Calculated properties

Ge2 Si1 Zr6 (space group P-62m) | r²SCAN (remark: metallic, and in good metals electrons carry most of the heat) | Pugh's ductility index (B/G): 1.71 | longitudinal wave speed c_L: 5.88 km s⁻¹ | transverse elastic wave velocity v_t: 3.37 km s⁻¹ | Debye-averaged speed of sound: 3.75 km s⁻¹ | Debye temperature T_D: 410 K | glass limit of κ_lat: 0.95 W/m·K
barium strontium calcium telluride (BaSr2CaTe4) (space group P2/m) | r²SCAN+rVV10 | Pugh's ductility index (B/G): 1.63 | longitudinal wave speed c_L: 3.72 km s⁻¹ | transverse elastic wave velocity v_t: 2.16 km s⁻¹ | Debye-averaged speed of sound: 2.40 km s⁻¹ | Debye temperature T_D: 213 K | glass limit of κ_lat: 0.40 W/m·K
VTe3 (space group P21/c) | r²SCAN+rVV10 | Pugh's ductility index (B/G): 1.76 | longitudinal wave speed c_L: 2.93 km s⁻¹ | transverse elastic wave velocity v_t: 1.67 km s⁻¹ | Debye-averaged speed of sound: 1.85 km s⁻¹ | Debye temperature T_D: 180 K | glass limit of κ_lat: 0.37 W/m·K
strontium copper bismuth phosphide (SrCu4BiP2) (space group P4/mmm) | r²SCAN (remark: metallic, and in good metals electrons carry most of the heat) | Pugh's ductility index (B/G): 2.08 | longitudinal wave speed c_L: 4.08 km s⁻¹ | transverse elastic wave velocity v_t: 2.21 km s⁻¹ | Debye-averaged speed of sound: 2.47 km s⁻¹ | Debye temperature T_D: 278 K | glass limit of κ_lat: 0.68 W/m·K
LaRh6Sn3Si (space group P-6m2) | r²SCAN (remark: metallic, and in good metals electrons carry most of the heat) | Pugh's ductility index (B/G): 2.38 | longitudinal wave speed c_L: 5.14 km s⁻¹ | transverse elastic wave velocity v_t: 2.67 km s⁻¹ | Debye-averaged speed of sound: 2.99 km s⁻¹ | Debye temperature T_D: 343 K | glass limit of κ_lat: 0.87 W/m·K
silver copper oxide (Ag2Cu2O3) (space group I4_1/amd) | r²SCAN | Pugh's ductility index (B/G): 6.79 | longitudinal wave speed c_L: 4.63 km s⁻¹ | transverse elastic wave velocity v_t: 1.62 km s⁻¹ | Debye-averaged speed of sound: 1.85 km s⁻¹ | Debye temperature T_D: 233 K | glass limit of κ_lat: 0.79 W/m·K
NiPt intermetallic (space group Cm) | r²SCAN (remark: metallic, and in good metals electrons carry most of the heat) | Pugh's ductility index (B/G): 2.60 | longitudinal wave speed c_L: 4.55 km s⁻¹ | transverse elastic wave velocity v_t: 2.30 km s⁻¹ | Debye-averaged speed of sound: 2.57 km s⁻¹ | Debye temperature T_D: 324 K | glass limit of κ_lat: 0.91 W/m·K
Sb2 Te3 (space group C2/m) | r²SCAN+rVV10 | Pugh's ductility index (B/G): 1.44 | longitudinal wave speed c_L: 2.81 km s⁻¹ | transverse elastic wave velocity v_t: 1.69 km s⁻¹ | Debye-averaged speed of sound: 1.86 km s⁻¹ | Debye temperature T_D: 173 K | glass limit of κ_lat: 0.33 W/m·K; vs experimental value: Sb2 Te3 (R-3m): longitudinal speed of sound 2.95 km/s (polycrystal, 300 K, resonant ultrasound), transverse speed of sound 1.75 km/s (polycrystal, 300 K, resonant ultrasound), mean speed of sound 1.85 km/s (powder, 20 K, Debye average from the Debye level in nuclear inelastic scattering); Sb2 Te3 (phase not stated): Debye temperature 160 K (80 K)
V4Mo5 intermetallic (space group C2/m) | r²SCAN (remark: metallic, and in good metals electrons carry most of the heat) | Pugh's ductility index (B/G): 2.75 | longitudinal wave speed c_L: 6.39 km s⁻¹ | transverse elastic wave velocity v_t: 3.16 km s⁻¹ | Debye-averaged speed of sound: 3.55 km s⁻¹ | Debye temperature T_D: 433 K | glass limit of κ_lat: 1.2 W/m·K
calcium nickel zinc carbide (CaNi3ZnC) (space group P6/mmm) | r²SCAN (remark: metallic, and in good metals electrons carry most of the heat) | Pugh's ductility index (B/G): 2.18 | longitudinal wave speed c_L: 5.84 km s⁻¹ | transverse elastic wave velocity v_t: 3.12 km s⁻¹ | Debye-averaged speed of sound: 3.48 km s⁻¹ | Debye temperature T_D: 446 K | glass limit of κ_lat: 1.2 W/m·K
F1 Fe1 O4 P1 (space group C2/c) | r²SCAN+U | Pugh's ductility index (B/G): 0.92 | longitudinal wave speed c_L: 4.61 km s⁻¹ | transverse elastic wave velocity v_t: 3.07 km s⁻¹ | Debye-averaged speed of sound: 3.36 km s⁻¹ | Debye temperature T_D: 435 K | glass limit of κ_lat: 1.1 W/m·K
Ga2 O5 P1 (space group P-1) | r²SCAN | Pugh's ductility index (B/G): 1.64 | longitudinal wave speed c_L: 6.33 km s⁻¹ | transverse elastic wave velocity v_t: 3.67 km s⁻¹ | Debye-averaged speed of sound: 4.07 km s⁻¹ | Debye temperature T_D: 552 K | glass limit of κ_lat: 1.6 W/m·K